First-principles data

HfS2 (hafnium disulphide) in No. 11, at 600 kelvin; DFT (r2SCAN); κL,a 2.8 W m-1 K-1; lattice thermal conductivity κl in the b direction 4.7 W m-1 K-1; phonon thermal conductivity parallel to c 5.1 W m-1 K-1
Sr2PdAl4Si3 in No. 115; DFT (r2SCAN); product of resistivity and electron mean free path along the least favourable axis 190 ×10⁻¹⁶ Ω m²
Li3SbS3Te in No. 160; DFT (LDA) (remark: doubtful); harmonic mean of the directional hole effective masses 1.110 m0
Pt3Ti/a-HfO2 interface; DFT (r2SCAN) (remark: a learned potential made the glass); vacuum work function of the separated metal slab 4.45 eV; unrelaxed interfacial separation energy per unit area 2.20 J/m2
HfZr2C2 in C2/m; DFT (r2SCAN); shear modulus μ 114.1 GPa; Young's modulus 279 GPa
AgCoInF6 in No. 163; r²SCAN+U; electron effective mass mn* (density of states) 0.34 m0; effective density of states in the conduction band at 300 K 5e+18 per cm³; CB1–CB2 separation within the CBM spin channel 1.16 eV; exchange splitting between the conduction band minima of the two spin channels 0.07 eV; hole effective mass 7.1 m0; m*_DOS,h 14 m0
NaBeVSe3 in Cmcm; hybrid DFT (HSE06); calculated VBM–CBM gap 1.04 eV
Hf3Pd2PtAl3 in No. 174; DFT (r2SCAN); plasma energy ħω_p 2.01 eV; vF,rms 2.30 ×10⁵ m/s; product of electrical resistivity ρ and carrier mean free path λ 33.2 ×10⁻¹⁶ Ω m²; ħω_p,min 1.45 eV; largest intraband plasma frequency 2.81 eV; ρ × λ (best axis) 20.2 ×10⁻¹⁶ Ω m²
Pr(OH)2Cl in No. 11; DFT (r2SCAN); effective mass of electrons in the [101] direction 0.67 m0; electron effective mass along b 1.1 m0; conduction-band effective mass at 8° from [10−1] 1.4 m0
Ga3N2P in No. 119; hybrid DFT (HSE06); enthalpy of formation -0.32 eV atom⁻¹
Ni2RhIr in Pmm2; DFT (r2SCAN); plasma energy ħω_p 4.55 eV; vF,rms 2.97 ×10⁵ m/s; product of electrical resistivity ρ and carrier mean free path λ 7.85 ×10⁻¹⁶ Ω m²; ħω_p,min 3.99 eV; largest intraband plasma frequency 5.10 eV; ρ × λ (best axis) 6.32 ×10⁻¹⁶ Ω m²
Pb7SnSe8 in No. 225; evGW@r²SCAN (remark: doubtful: the gap is so narrow that the bands may be crossed or inverted); calculated minimum direct band gap 0.074 eV
Ti9SbS16 in No. 164; DFT (r2SCAN); compression modulus 57 GPa
monoclinic zirconium dioxide in No. 14, defect pair of a substitutional Ga impurity at the Zr site and a substitutional Hf impurity at the Zr site (Ga_Zr–Hf_Zr); hybrid DFT (HSE06) (remark: the host may rearrange around Ga_Zr–Hf_Zr(+1)); (+/0) CTL above the VBM 0.47 eV; (+/0) CTL below the CBM 4.74 eV
Mg3Sb2 (magnesium antimonide) in No. 206; r²SCAN+rVV10; compression modulus 43 GPa; vs experiment: Mg3Sb2 (P-3m1): bulk modulus = 36.4 GPa (resonant ultrasound spectroscopy)
PuTiF7 in No. 4; r²SCAN+U; E_above_hull 0.0 meV atom⁻¹; ρ 5.13 g cm⁻³
Fe5V(PO4)6 in No. 1; r²SCAN+U; average QTAIM charge of Fe 1.96 e; average QTAIM charge of V 2.32 e; average QTAIM charge of P 3.90 e; average QTAIM charge of O -1.48 e
Ca2Ir2Ga3 in No. 12; DFT (r2SCAN); wavelength of the reflectance dip 420 nm; R at the reflectance dip 39 %
Nb4CoSi in P4/mcc, neutral Si vacancy, Si-rich; DFT (r2SCAN); unrelaxed defect formation energy 3.71 eV; change in net magnetisation 0.0 μ_B
VTiAs2 in No. 26; DFT (r2SCAN); compression modulus 124 GPa
CaMoF5 in No. 15; r²SCAN+U; dNN(Mo–F) 2.03 angstrom; dNN(Ca–F) 2.19 angstrom
Sr3Pd8Bi in No. 160; DFT (r2SCAN); zz component of the Bi electric-field-gradient tensor in its principal axis system 12.5 ×10²¹ V/m²; Bi quadrupolar asymmetry parameter ηQ 0.00; magnitude of the Bi quadrupole coupling constant 128 MHz; max. NQR freq. (Bi) 21.3 MHz
AmMoO5 in No. 14; DFT (r2SCAN); average QTAIM charge of Am 2.44 e; average QTAIM charge of Mo 2.78 e; average QTAIM charge of O -1.04 e
hexagonal C(0001) on rhombohedral CsGeI3(11-20); r²SCAN+rVV10 with HSE06 band edges (remark: this method failed a lab check: a barrier's change between two metals on one substrate); φBn 0.136 eV; φBp 0.932 eV